Calculated properties

## C10H10Na2O8S2 in P21/c
r²SCAN+rVV10 results
mean atomic volume: 10 Å³/atom

## Ta3Nb4Rh, thin film exposing the (110) face, about 9 Å thick, with Zr for the outermost Nb
HISS results
E_vac − EF: 4.4 eV

## Li3TlZn4F12 in Im-3
r²SCAN results
asymmetry parameter η of the Zn EFG tensor: 0.00
Zn quadrupolar coupling constant CQ (absolute value): 4.65 MHz
highest NQR transition frequency for Zn: 1.40 MHz
principal component of the electric field gradient at the fluorine site: 7.54 ×10²¹ V/m²
asymmetry parameter η of the F EFG tensor: 0.45

## Au6Zn6Ga in P6/mmm
r²SCAN results
DOS at EF: 0.25 per eV per atom

## KAsTe3 in Immm
LDA results
formation energy from the elements: -0.2 eV/atom

## BaMgAg2Zn in Imm2
r²SCAN results
dNN(Ag–Zn): 2.71 Å
dNN(Mg–Zn): 2.81 Å
dNN(Ba–Ag): 3.43 Å

## wolframite-type MnMoO4 in P2/c
SCAN results
maximum atom-resolved spin moment: 4.395 μB

## Cs2NiP2 in Cmcm
r²SCAN+rVV10 results
CBM effective mass: 0.75 m₀

## Zn(HSeO3)2 in P21/c
r²SCAN + SOC results
SOC-induced valence-band spin splitting: 0.00 meV
k-linear spin-splitting coefficient of the valence band: 0.00 eV Å
spin-splitting energy ΔE (CB): 0.00 meV
conduction band spin splitting parameter αc: 0.00 eV Å

## Ca3Pt2Ge2 in Pbcm
r²SCAN results
plasma frequency ωp: 2.33 eV
rms band velocity at the Fermi level: 3.48 ×10⁵ m/s
ρ0 × λ: 34.6 ×10⁻¹⁶ Ω m²
lowest plasma frequency ωp: 1.20 eV
largest principal plasma frequency: 3.40 eV
product of bulk resistivity and mean free path (ρ0λ) along the optimal axis: 18.8 ×10⁻¹⁶ Ω m²

## BaMn2AmO5 in P4/mmm
HSE06 results
magnitude of the largest Am magnetic moment within atomic spheres: 5.53 μB
magnitude of the largest Mn magnetic moment within atomic spheres: 3.73 μB

## MnTi2O5 in P-1
r²SCAN+U results
maximum local moment m_max: 4.05 μB
net magnetization: 0.00 T
magnetic energy difference ΔE = E_other − EFM (lowest-energy other order): -5 meV per magnetic atom

## Na2Cd3S6 in P1
r²SCAN+rVV10 results
calculated band gap: 1.1 eV

## rutile NbO2, on the lattice of MoO2
HSE06 results
frequency of the lowest Γ-point optical mode (negative values denote imaginary frequencies): 124.1 cm⁻¹

## LiSO3Br in C2/m
r²SCAN+rVV10 results
S quadrupolar coupling constant CQ (absolute value): 5.49 MHz
highest NQR transition frequency for S: 2.79 MHz
principal component of the electric field gradient at the bromine site: 77.8 ×10²¹ V/m²
asymmetry parameter η of the Br EFG tensor: 0.03
Br quadrupolar coupling constant CQ (absolute value): 581 MHz
highest NQR transition frequency for Br: 291 MHz

## Al2SSeTe in Cm
vdW-DF2 results
formation energy from the elements: -0.9 eV/atom

## La4Bi3Te in P2/c, -0.5% biaxial strain in the (100) plane
r²SCAN results
N(E) within ~0.4 eV of EF: 0.350 states/eV per atom
strain energy per atom: 0.447 meV atom⁻¹
avg. in-plane stress (+ = tension): -0.395 GPa

## Cu2TeCl6 in R-3
HSE06 results
calculated smallest valence-to-conduction band separation at the same k-point: 2.79 eV
calculated band gap including spin-orbit coupling: 2.29 eV
calculated Eg^dir (with SOC): 2.46 eV

## Sr4GaGe3 in Pmm2
r²SCAN results
reflectivity (450 nm): 45 %
reflectivity (550 nm): 42 %
reflectivity (633 nm): 38 %
reflectivity (650 nm): 37 %

## InBr2Cl in Cm
r²SCAN+rVV10 results
Bader partial charge averaged over In sites: 1.60 e
Bader partial charge averaged over Br sites: -0.50 e
Bader partial charge averaged over Cl sites: -0.60 e

## LiSr2(CN2)Br3 in Fd-3m, H interstitial defect, in the growth that favours it most
r²SCAN with HSE06 band edges results
E_f(q = +1, EF = E_VBM): -1.01 eV
E_f(q = 0, EF = E_VBM): 2.94 eV
E_f(q = -1, EF = E_VBM): 5.34 eV

## Mg2SiO4 in P-3m1, +2% biaxial strain in the (0001) plane
r²SCAN results
mean atomic volume: 11 Å³/atom
experiment: unstrained Mg2SiO4 (Pnma): volume 10.36 Å³/atom (295 K, diffraction)

## Ca2Ni4GaSi3 in P-4m2
r²SCAN results
Bader partial charge averaged over Ca sites: 1.38 e
Bader partial charge averaged over Ni sites: -0.66 e
Bader partial charge averaged over Ga sites: 0.13 e
Bader partial charge averaged over Si sites: -0.08 e

## Na2S in P63/mmc
HSE06 results
calculated smallest valence-to-conduction band separation at the same k-point: 2.75 eV
calculated band gap including spin-orbit coupling: 2.75 eV